Fe2V4O13 [P21/c] / r²SCAN+U shifted to the HSE06 gap / direct-transition absorption onset at α = 1 × 10⁴ cm⁻¹ 3.70 eV / calculated absorption onset relative to the band gap 0.11 eV / direct-transition absorption onset at α = 10 × 10⁴ cm⁻¹ 3.99 eV / linear absorption coefficient (direct transitions, 589 nm) 0.00 per μm / ideal PCE at 0.5 μm absorber thickness (direct transitions only) 0.6 %
La2CuFeO6 [C2/m] / r²SCAN+U / shortest Fe–O bond length 1.97 Å / shortest Cu–O bond length 1.98 Å / shortest La–O bond length 2.41 Å
Heusler Ru2TiSi / HSE / unit-cell parameter a 5.936 Å; vs experiment: a = 5.96 Å (L2_1, powder, XRD Rietveld refinement)
PtGe [R-3m] / r²SCAN+SOC / E_form -0.35 eV/atom; vs experiment: PtGe (Pnma): formation enthalpy = -91 kJ/mol, or -0.47 eV per atom (by direct synthesis calorimetry)